First-principles data

Within r²SCAN+rVV10, the (001) surface of Ge2SeS (space group P21/m) (ending in Ge over S, from the bulk band edges) is found to have a valence band maximum below the vacuum level of 4.90 eV. Experiment gives Ge2SeS (alloy, Pnma) a surface ionisation energy of 5.6 eV (XPS).
AgCN (space group R3m) was studied in r2SCAN meta-GGA, where its powder d_eff equals 1.08 pm/V, its d_max for E(2ω) ∥ E(ω) equals 1.46 pm/V and its Miller's ratio equals 0.061 pm/V.
TiNi₁₄Sb (space group P4/mmm) was studied in r2SCAN meta-GGA, where its magnetization equals 0.43 T and its spin polarization at the Fermi level equals -78 %.
amorphous As22Si16Se62 was studied in r²SCAN+rVV10 (remark: a learned potential made the glass), where its vibrational specific heat (harmonic, T = 500 K) equals 0.345 J/g·K and its vibrational specific heat (harmonic, T = 600 K) equals 0.349 J/g·K.